Simulation summary

- α-cristobalite silica in P4₁2₁2, -1% (110) biaxial strain: HSE06+BSE Eb (lowest direct exciton) 1.306 eV, refractive index at λ = 589 nm from the Bethe–Salpeter equation 1.554; vs experiment: unstrained SiO2 (low-cristobalite, P41212): refractive index = 1.484 (at 589 nm, 298 K, synthetic, mean index, white light, immersion); unstrained SiO2 (α-quartz, P3121): exciton binding energy = 0.6 eV (single crystal, approximate, absorption edge minus first exciton peak)
- SmMn(SeO₃)₂Cl in P1̄: r2SCAN+U Sm root mean square displacement (1D RMSD) at 0 K 0.034 angstrom, Mn root mean square displacement (1D RMSD) at 0 K 0.049 angstrom, Se root mean square displacement (1D RMSD) at 0 K 0.040 angstrom, Cl root mean square displacement (1D RMSD) at 0 K 0.059 angstrom, O root mean square displacement (1D RMSD) at 0 K 0.063 angstrom
- (H₃S)(BF₄) in P1̄: r2SCAN+rVV10 shifted to the HSE06 gap direct optical absorption onset E_onset at 1 μm⁻¹ 9.01 eV, computed onset–gap separation (E_onset − E_gap) 0.07 eV, direct optical absorption onset E_onset at 10 μm⁻¹ 9.26 eV, direct optical absorption coefficient α at λ = 589 nm 0.00 per μm, photovoltaic efficiency limit of a 0.5 μm film from direct optical transitions 0.0 %
- cerium nickel arsenide (CeNi₂As₂) in I4/mmm: DFT-r2SCAN Ce 5d PDOS at EF (states/eV/Ce atom) 0.30, Ce 4f PDOS at EF (states/eV/Ce atom) 0.46, Ni 3d PDOS at EF (states/eV/Ni atom) 0.35, As 4s PDOS at EF (states/eV/As atom) 0.022, As 4p PDOS at EF (states/eV/As atom) 0.17
- CaMg₃(CO₃)₄ in R32, (112̄3) slab, top layer O (out of 3 O), then a half-occupied layer of Mg, C, 2 O, a half-occupied layer of O, O, a half-occupied layer of C, Mg, 3 O, a half-occupied layer of O and C, from the bulk band edges: DFT-HSE06 surface ionization potential 7.98 eV
- Ir2CuAl in Fm-3m: DFT (LDA) density of states N(E) averaged over approximately EF ± 0.2 eV 0.941 states/eV per atom, average vF 3.844 10⁵ m/s, Voigt–Reuss–Hill shear modulus 113.4 GPa, Young's modulus E in the Hill approximation 298.5 GPa, elastic stiffness constant C11 359.1 GPa, elastic stiffness constant C12 225.8 GPa
- Bi₂Se₂S in Pnma, Va_Bi center, Wyckoff position 4c at (0.01, 0.25, 0.17): DFT-HSE06 (+3/+1) transition level above the valence band 0.51 eV, (+3/+1) transition level below the conduction band 1.03 eV
- amorphous La₂₀Al₂₀O₆₀, Fᵢ center, site-averaged: DFT-r2SCAN (remark: the same calculation in HSE06 failed its lab check; a learned potential made the glass) (0/-1) acceptor level above the valence band 0.36 eV
- La₄Si₂O₇S₃ in I4₁/amd, for T = 300 K: DFT-r2SCAN median free path of the heat carriers 22 nm, median phonon group velocity (heat-carrying modes) 2.8 km s⁻¹, median heat-carrier lifetime 7.2 ps
- barium indium germanide (Ba₄In₃Ge) in Pmm2: DFT-r2SCAN elastic stiffness C11 45.9 GPa, elastic stiffness C12 21.6 GPa, elastic stiffness C13 13.5 GPa, elastic stiffness C22 40.7 GPa, elastic stiffness C23 16.3 GPa, elastic stiffness C33 39.8 GPa
- B2 rhodium aluminide: PET-OMat (a learned potential that was trained on PBE), at its own relaxed structure and not DFT's formation energy per atom -1.08 eV per atom; vs experiment: formation enthalpy = -212.7 kJ/mol (powder, direct synthesis calorimetry)
- FrAs₄O₆Cl in P6/mmm: r2SCAN+rVV10 maximum phonon frequency 809 cm-1, average phonon wavenumber 311 cm-1, Debye temperature θD from the average phonon frequency 597 K, max. phononic bandgap width 200 cm-1, zero-point energy correction 57.8 meV/atom, cV(298 K) 0.363 J/g·K
- RbCdSbF₆ in P312: DFT-PBEsol (remark: without LO-TO splitting) ω_max(Γ) 408 cm-1
- ZnCd₄S₂Se₃ in R3m, ε_biax = +2% in the (0001) plane, all other strains zero: DFT-HSE06 computed min. direct gap 1.488 eV, E_strain 7.738 meV/atom, mean in-plane stress σ∥ (positive = tensile) 2.253 GPa
- Cu3RuS4 in I-42m: DFT-r2SCAN bulk resistivity times mean free path along the axis where the product is largest 69.1 ×10⁻¹⁶ Ω m²
- Cs2NbF6 in C2/m: DFT-r2SCAN hole effective mass along b 12 m_e
- HoRh3B2 in P6/mmm: DFT-r2SCAN formation energy per atom -0.79 eV per atom
- A-type lanthanum oxide, (Va_La + Va_O) complex: DFT-r2SCAN binding energy ((Va_La–Va_O)′ from Va_La′′′ + Va_O••, positive = bound) 1.43 eV, binding energy ((Va_La–Va_O)′′ from Va_La′′′ + Va_O•, positive = bound) 0.80 eV, binding energy ((Va_La–Va_O)′′′ from Va_La′′′ + Va_O×, positive = bound) -0.03 eV
- barium silver selenide (BaAg₂Se₂) in I4₁/amd: r2SCAN+rVV10 principal EFG component Vzz at the Ag site -18.9 ×10²¹ V/m², EFG asymmetry (Ag) 0.15, principal EFG component Vzz at the Ba site 3.43 ×10²¹ V/m², EFG asymmetry (Ba) 0.00, modulus of the barium nuclear quadrupole coupling e²Qq/h 19.5 MHz, frequency of the uppermost Ba NQR line 9.77 MHz
- ErScNi in Pm, (001) surface, no spin: r2SCAN+rVV10 surface energy per unit area 1.35 J/m^2
- Fm3̄m PbSe(100) covered by Pa3̄ MgTe₂(100): r2SCAN+rVV10 W_sep 0.337 J/m^2, shortest nearest-neighbor distance across the interface 3.24 angstrom, interface dipole potential step ΔV 0.134 eV
- gadolinium yttrium manganese chloride (GdYMn₂Cl₂) in P3m1: r2SCAN+rVV10 Mn–Mn nearest-neighbor distance 2.27 angstrom, minimum Y–Cl interatomic distance 2.79 angstrom, minimum Gd–Cl interatomic distance 2.81 angstrom
- amorphous 42.6Ta₂O₅-52.9PbO-4.4Nb₂O₅ (mol%): r2SCAN+rVV10 (remark: a learned potential made the glass) high-frequency dielectric constant ε∞ 4.49, ε(0) 22.1
- C16H16S2 in P21/c: r2SCAN+rVV10 me*[010] 1.5 m_e, electron effective mass at 19° from the c axis 2.4 m_e, electron mass in a direction 19° away from the perpendicular to the b–c plane 5.5 m_e
- InGeP in P63mc, -3% biaxial strain in the (11-20) plane: WC density of states N(E) averaged over approximately EF ± 0.2 eV 0.372 states/eV per atom
- CsAs₂Se₃ in Pnma, Sb_Se center, Wyckoff position 4c at (0.09, 0.25, 0.59): DFT-HSE06 (remark: further charges may be stable) (+2/+1) double donor level above the valence band 0.45 eV, (+2/+1) double donor level below the conduction band 1.63 eV, (+1/-1) transition level above the valence band 0.97 eV, (+1/-1) transition level below the conduction band 1.11 eV
- beryllium sulfide (BeS) in P4₂/mnm, ε_biax = +4.5% in the (001) plane, all other strains zero: B3PW91 computed min. direct gap 5.639 eV
- Pb₂GeSi₂ in R3̄m: TPSS density of states N(E) averaged over approximately EF ± 0.2 eV 0.297 states/eV per atom
- BaMnSe2 in P21/c: r2SCAN+rVV10 principal EFG component Vzz at the Ba site 4.21 ×10²¹ V/m², EFG asymmetry (Ba) 0.74, modulus of the barium nuclear quadrupole coupling e²Qq/h 24.0 MHz, frequency of the uppermost Ba NQR line 13.0 MHz, principal EFG component Vzz at the Mn site 2.00 ×10²¹ V/m², EFG asymmetry (Mn) 0.95
- intermetallic Zr₃Mn₂Ni in P4/mmm: r2SCAN with spin–orbit coupling mL(Ni) with spins along the c direction 0.022 μB, Ni orbital magnetic moment (spin quantization axis along a) 0.028 μB
- IrTe₂Cl in R3m: r2SCAN+rVV10 computed direct gap Eg^dir 1.32 eV, computed band gap including spin-orbit coupling 0.23 eV
- strontium tin oxide (Sr₇Sn₃O₂) in Cmmm, (010) slab: DFT-r2SCAN r2SCAN energy change on adsorption of N₂ without dissociation -0.20 eV